crystal & symmetry & system & functional & remark & result & measured \\
\hline
CoAg & P-3m1 & (10-10) surface, 9.3 Å film & HSE06 & doubtful: it includes the strain energy of another functional's geometry & surface energy γ 1.00 J/m2 & - \\
Ca2ScInO5 & Cmc21 & - & r2SCAN & - & electron effective mass along [100] 0.35 m0; electron effective mass me* along the b direction 0.42 m0; effective electron mass in the c direction 0.51 m0 & - \\
SbP & R3m & 2D form, 2 layers thick & TASK & doubtful: so small a gap may close between the k-points & calculated bandgap 0.06 eV & - \\
Fe5O7F3 & Pmn21 & - & r²SCAN+U shifted to the HSE06 gap & - & refractive index n along [100] at λ = 589 nm 2.84; nb(589 nm) 3.11; nc(589 nm) 3.06 & - \\
Ba2NiPd3Sn4 & P-4m2 & - & r2SCAN & - & electronic density of states at the Fermi level N(EF) 0.58 per eV per atom & - \\
LiZrRhSn & F-43m & - & LDA & - & frequency of the lowest Γ-point optical mode (negative values denote imaginary frequencies) 175.0 1/cm & - \\
Y2ZnCo3 & R-3m & - & PBEsol & - & transverse acoustic velocity vT in polycrystalline form 2.120 km s⁻¹; elastic Debye temperature θD 287.1 K & - \\
K2Hf2O5 & C2/m & - & SCAN+rVV10 & - & conduction-band effective mass 0.50 m0 & - \\
C7H12INO & P-1 & - & r²SCAN+SOC & - & Eg (r2SCAN+SOC) 3.56 eV & - \\
cerussite (PbCO3) & Pnma & - & r2SCAN & - & bulk modulus B0 66 GPa & bulk modulus = 63 GPa (powder, high-pressure X-ray diffraction) \\
CaP2N4 & Cc & T = 600 K & r2SCAN & - & phonon thermal conductivity along the a axis 3.6 W/m-K; lattice thermal conductivity κl in the b direction 3.1 W/m-K; lattice thermal conductivity along the c axis 4.7 W/m-K & - \\
Na2LiAlF6 & P21/c & - & r2SCAN & - & G-modulus 36.6 GPa; modulus of elasticity 92.7 GPa; Poisson ratio (ν) 0.27; density 3.11 g/cm³; bulk modulus B 65.9 GPa; universal anisotropy factor AU 0.25 & - \\
AgCr2Se4 & Fd-3m & T = 600 K & r2SCAN & - & heat-carrier mean free path (median) 42 nm; median vg (heat carriers) 1.7 km s⁻¹; median lifetime of the phonons responsible for heat conduction 13 ps & - \\
C24H16N2 & P-1 & - & r²SCAN+rVV10 & - & average Bader charge of C 0.06 e; average Bader charge of H 0.07 e; average Bader charge of N -1.30 e & - \\
AgAlSiSe4 & I-4 & phosphorus substituting for silicon & r²SCAN+rVV10 with HSE06 band edges & - & (+1/0) CTL above the VBM 1.56 eV; (+1/0) CTL below the CBM 1.38 eV; (0/-1) CTL above the VBM 1.85 eV; (0/-1) CTL below the CBM 1.09 eV & - \\
Pd3B2 & R-3c & - & PBEsol & - & electron-phonon resistivity at 300 K 17.2 uOhm cm & - \\
AsGaO2S & P4mm & - & PBEsol & - & density 4.926 g/cm³; mean nearest-neighbour (NN) spacing 2.049 Å; lattice parameter along the a axis 3.596 Å; c 5.441 Å; mean distance between the arsenic site and the 4 closest atoms 2.146 Å & - \\
La2Pd2Al(101) surface & C2/c & - & r2SCAN & - & work function φ 3.18 eV & - \\
TlPuVO6 & C2 & - & r2SCAN & - & convex hull distance ΔE_hull 38 meV/atom; cohesive energy of the solid 5.36 eV/atom; density 6.01 g/cm³; SOC-corrected formation energy -2.371 eV/atom & - \\
a-SiO2-TiO2-GeO2 (32 mol% TiO2 and 26 mol% GeO2, balance SiO2) & - & - & r²SCAN+rVV10 & a learned potential made the glass; this method failed its lab check; its conductivities tend to be low & κAF at 600 K 0.938 W/m-K & - \\
indium arsenide (110) on a tetragonal hafnium oxide (001) substrate, fit 2 & - & - & r²SCAN+rVV10 & - & work per unit area to separate the interface into two free surfaces 0.438 J/m2; shortest interatomic distance across the interface 2.23 Å; dipole-induced potential shift at the interface -0.408 eV & - \\
platinum(111) on a PrMg2(111) substrate, fit 3 & - & - & r²SCAN+rVV10 & - & work per unit area to separate the interface into two free surfaces 4.18 J/m2; shortest interatomic distance across the interface 2.58 Å; contact potential difference 2.53 eV & - \\
ordered In0.25Al0.75As & I4/mmm & - & PBEsol & - & second-order elastic constant C33 168.4 GPa; second-order elastic constant C44 14.47 GPa; polycrystalline Poisson's ratio ν (Hill average) 0.356; longitudinal acoustic velocity (polycrystalline average) 4.750 km s⁻¹; transverse acoustic velocity vT in polycrystalline form 2.246 km s⁻¹; elastic Debye temperature θD 280.1 K & - \\
AlSiP & R3m & n-type conduction & HSE06+SOC & - & thermopower S with 1e+18 carriers/cm³ at 600 K -646 μV K⁻¹; thermopower S with 1e+19 carriers/cm³ at 600 K -448 μV K⁻¹; thermopower S with 1e+20 carriers/cm³ at 600 K -255 μV K⁻¹; thermopower S with 1e+21 carriers/cm³ at 600 K -83 μV K⁻¹ & - \\
CaLaNiGa & Amm2 & - & r2SCAN & - & heat of formation -0.36 eV/atom & - \\
LaCoAs & I41md & - & r2SCAN & - & polycrystalline Poisson's ratio ν (Hill average) 0.334; longitudinal acoustic velocity (polycrystalline average) 4.648 km s⁻¹; transverse acoustic velocity vT in polycrystalline form 2.320 km s⁻¹; elastic Debye temperature θD 284.0 K & - \\
Tl3Hg2PaSe6 & C2/m & - & r²SCAN+rVV10 & - & Vzz(Pa) -20.6 ×10²¹ V/m² & - \\
RbCuO & I4/mmm & - & r2SCAN & - & convex hull distance ΔE_hull 0.0 meV/atom; cohesive energy of the solid 3.55 eV/atom; density 4.19 g/cm³ & - \\
2H-CuFeO2 & P63/mmc & - & r²SCAN+U & - & μ0M 0.00 T; energetic preference for ferromagnetism over the lowest-lying alternative ordering -12 meV per magnetic atom & CuFeO2 (delafossite, rhombohedral, R-3m): saturation moment per atom = 1.25 μB (powder, in a saturating field, 8 K, pulsed-field magnetization) \\
CaTi2SnO6 & R3 & - & r²SCAN with the gap of HSE06, with independent particles & - & film k at 633 nm 0.00; film n at 633 nm 2.54 & - \\
LaEu2Pt3Pb3 & Amm2 & - & r2SCAN & - & average Bader volume of La 21.6 Å^3; average Bader volume of Eu 19.7 Å^3; average Bader volume of Pt 27.3 Å^3; average Bader volume of Pb 26.0 Å^3 & - \\
Ti3Ru2Ir & P4/mmm & - & r2SCAN & - & V/N 14.5 Å³ per atom & - \\